Calculated properties

## MoRu2Ni2 (I4mm), +3% shear strain between [001] and [110]
PET-OMat-S (machine-learned potential) results
lowest Γ-point phonon frequency excluding acoustic modes (imaginary reported as negative): 107.9 cm^-1

## Cs2TiF6 (P-3m1)
DD-r²SCANH results
theoretical smallest valence-to-conduction band gap at the same k-point: 10.09 eV

## P-3m1 La2O2S(0001)/P-3m1 La2O3(0001) interface
r²SCAN+rVV10 results
interfacial work of separation: 1.89 J/m²
shortest distance across the interface: 2.45 Å
interfacial dipole energy: 0.106 eV

## LiTa3O8 (C2/c, monoclinic), native oxygen interstitial
HSE results
E(+/0) - E_VBM: 1.88 eV
E_CBM - E(+/0): 3.10 eV
E(0/2-) - E_VBM: 2.53 eV
E_CBM - E(0/2-): 2.45 eV

## SrAgAs (P63/mmc), electrons
HSE06 with spin–orbit coupling results
thermoelectric power (TEP) at 300 K with doping of 1e+18 per cubic centimetre: -148 μV K⁻¹
thermoelectric power (TEP) at 300 K with doping of 1e+19 per cubic centimetre: -49 μV K⁻¹
thermoelectric power (TEP) at 300 K with doping of 1e+20 per cubic centimetre: -65 μV K⁻¹

## α-Sr2CrO4 (I4/mmm)
r²SCAN+U results
mean atomic volume: 13.1 A^3/atom
measured: Sr2CrO4 (Pna21): volume = 14.80 Å³/atom (diffraction)

## La3InSe2 (Immm)
r²SCAN+rVV10 results
D(EF): 0.29 per eV per atom

## LiNpF5 (C2/c, monoclinic)
r²SCAN results
mean atomic volume: 16.8 A^3/atom

## V2RhPt5 (Pbam, orthorhombic)
r²SCAN with spin–orbit coupling results
spin-only saturation magnetization μ₀M_s: 0.20 T

## YFeB2 (Pnma, orthorhombic)
r²SCAN results
electric field gradient Vzz at Y: -3.93 ×10²¹ V/m²
yttrium electric field gradient (EFG) asymmetry parameter: 0.88
electric field gradient Vzz at Fe: 3.26 ×10²¹ V/m²
iron electric field gradient (EFG) asymmetry parameter: 0.74
electric field gradient Vzz at B: -0.40 ×10²¹ V/m²
boron electric field gradient (EFG) asymmetry parameter: 0.38

## BaAlGeH (P3m1, trigonal), at 300 K
r²SCAN results
lattice contribution to the thermal conductivity: 8.4 W/(m K)
isotopically pure lattice thermal conductivity: 9.0 W/(m K)
κL at 100 nm grain size: 5.4 W/(m K)
thermal diffusivity of the lattice: 5.8 mm²/s
volumetric heat capacity at constant volume: 1.45 MJ/(m³ K)
specific-heat-weighted anharmonic phonon linewidth in percent of frequency: 0.70

## UCoGa5 (P4/mmm, tetragonal)
HSEsol results
net spin moment: 0.00 Bohr magnetons per atom

## Sc6In2BO (Fm-3m)
r²SCAN results
formation energy from the elements: -1.14 eV atom⁻¹

## Ga2AsSe4 (P4/nnc)
r²SCAN+rVV10 results
B0: 30 GPa

## Si2Se3S (Cm, monoclinic), missing sulfur atom, in the growth that favours it most
r²SCAN+rVV10 with HSE06 band edges results
energy of formation for net charge 0 with the electron chemical potential at the VBM: 1.46 eV
energy of formation for net charge -1 with the electron chemical potential at the VBM: 4.12 eV
energy of formation for net charge -2 with the electron chemical potential at the VBM: 7.46 eV

## Y2Sc2C2N (C2/m)
r²SCAN results
site-resolved magnetic moment (Y): 0.05 Bohr magnetons
site-resolved magnetic moment (Sc): 0.06 Bohr magnetons

## NaAgCdF4 (Imma, orthorhombic)
r²SCAN results
energy spacing of the two uppermost valence bands: 0.00 eV

## KAcZn2H8 (P-3, trigonal)
r²SCAN results
m*_DOS (electrons): 3.2 m₀
electron effective density of states (Nc) at 300 K: 1.4e+20 cm^-3
energy separation between the two lowest conduction bands: 0.00 eV
effective mass of holes: 1.4 m₀
m*_DOS,h: 3.7 m₀
effective valence band density of states (300 K): 1.8e+20 cm^-3

## SrNi3In2 (P6/mmm, hexagonal)
r²SCAN results
wavelength of the dip in reflectivity: 500 nm
reflectance at the dip minimum: 36 %

## Ca2AgBiS4 (Fmm2, orthorhombic), missing bismuth atom
r²SCAN with HSE06 band edges results
number of unpaired electrons in the -2 charge state: 1
number of unpaired electrons in the -3 charge state: 0.00